Simulation summary

Q: What does r²SCAN+rVV10 give for KLaSe$_{2}$ in P6$_{3}$/mmc?
A: The volume is 32.0 Å³ per atom.

Task: estimate the DFT-r2SCAN result for AgCu$_{2}$InS$_{4}$ in I$\bar{4}$2m.
Answer: volume 20.5 Å³ per atom

Q: What does DFT-r2SCAN give for ScHf2Fe3 in P4/mmm?
A: The volume is 15.1 Å³ per atom.

Task: estimate the SCAN+rVV10 result for Ba$_{2}$RuRhGe$_{2}$ in P$\bar{4}$m2 (-1% uniaxial strain along [100]).
Answer: volume 25.8 Å³ per atom

Task: estimate the BEEF-vdW result for Ta$_{2}$MoOs in Fm$\bar{3}$m (+1.5% biaxial strain in the (111) plane).
Answer: volume 16.8 Å³ per atom

Task: estimate the r²SCAN+rVV10 result for Rb$_{5}$AuBi$_{2}$ in R$\bar{3}$m.
Answer: volume 41.6 Å³ per atom

Q: What does DFT-r2SCAN give for Ca$_{2}$Au$_{4}$Zn$_{5}$ in Fmmm?
A: The volume is 19.3 Å³ per atom.

Q: What does r²SCAN+rVV10 give for Sc$_{8}$HfN$_{6}$ in R$\bar{3}$?
A: The volume is 14.0 Å³ per atom.

Task: estimate the PET-OMat-S (machine-learned potential) result for MnFeCo in Cmmm (1 + 1 superlattice).
Answer: volume 11.4 Å³ per atom

Task: estimate the DFT-r2SCAN result for MnFe$_{3}$ in P4/mmm.
Answer: volume 12.1 Å³ per atom

Q: What does r²SCAN+U give for BaPuCl$_{4}$ in C2/c?
A: The volume is 29.6 Å³ per atom.

Q: What does DFT-r2SCAN give for LuRu in Pm-3m?
A: The volume is 18.2 Å³ per atom.
In the lab, it shows a volume of 18.45 Å³/atom (diffraction).

Task: estimate the r²SCAN+rVV10 result for BiTaF$_{8}$ in P2$_{1}$/m.
Answer: volume 14.6 Å³ per atom

Task: estimate the DFT-PBEsol result for Cu$_{2}$ZnO$_{4}$ in I4$_{1}$/a.
Answer: volume 9.7 Å³ per atom

Task: estimate the MACE-MPA-0+D3(BJ) (machine-learned potential) result for Al$_{4}$CS$_{2}$O$_{2}$ in Cmc2$_{1}$.
Answer: volume 15.9 Å³ per atom

Task: estimate the PET-OMat-S (machine-learned potential) result for Y$_{2}$PdAg in Fm$\bar{3}$m.
Answer: volume 22.8 Å³ per atom

Q: What does r²SCAN+rVV10 give for ZnNiTe in R3m?
A: The volume is 19.2 Å³ per atom.

Q: What does r²SCAN+rVV10 give for LiBaUTe3 in Cmcm?
A: The volume is 33.4 Å³ per atom.

Q: What does DFT-r2SCAN give for Zr$_{2}$Mn$_{4}$Al$_{3}$C$_{3}$ in C2/c?
A: The volume is 12.7 Å³ per atom.

Q: What does r²SCAN+rVV10 give for Ag$_{3}$ZrI$_{2}$Cl$_{6}$ in C2/m?
A: The volume is 26.7 Å³ per atom.

Task: estimate the DFT-PBEsol result for Sr$_{6}$S$_{5}$Se in C2/m.
Answer: volume 27.2 Å³ per atom

Q: What does r²SCAN+U give for Ca3Mo2Si4O14 in C2/c?
A: The volume is 12.2 Å³ per atom.

Q: What does r²SCAN+rVV10 give for AgCuSe6 in C2/m (+1% biaxial strain in the (100) plane)?
A: The volume is 24.7 Å³ per atom.

Q: What does DFT-PBEsol give for Ba$_{3}$Lu$_{2}$O$_{6}$ in I4/mmm?
A: The volume is 17.6 Å³ per atom.

Task: estimate the DFT-r2SCAN result for ScZr$_{2}$Sn in Cmcm.
Answer: volume 22.4 Å³ per atom

Task: estimate the DFT-r2SCAN result for SrGa$_{2}$Al$_{2}$ in I4/mmm.
Answer: volume 21.7 Å³ per atom

Q: What does r²SCAN+rVV10 give for Rb$_{4}$Ba$_{2}$SnSb$_{4}$ in Cc?
A: The volume is 42.9 Å³ per atom.

Task: estimate the r²SCAN+rVV10 result for Ba$_{2}$RhAuN in P4/mmm.
Answer: volume 24.5 Å³ per atom

Q: What does DFT-r2SCAN give for DyPd2Si2 in I4/mmm?
A: The volume is 16.9 Å³ per atom.

Q: What does DFT-r2SCAN give for Magnéli phase Ti$_{8}$O$_{15}$?
A: The volume is 10.5 Å³ per atom.
As measured, it has a volume of 10.51 Å³/atom (diffraction).

Q: What does DFT (LDA) give for 1T-VS$_{2}$?
A: The volume is 15.4 Å³ per atom.

Task: estimate the DFT-r2SCAN result for La$_{2}$Rh$_{3}$ in Cmce.
Answer: volume 21.3 Å³ per atom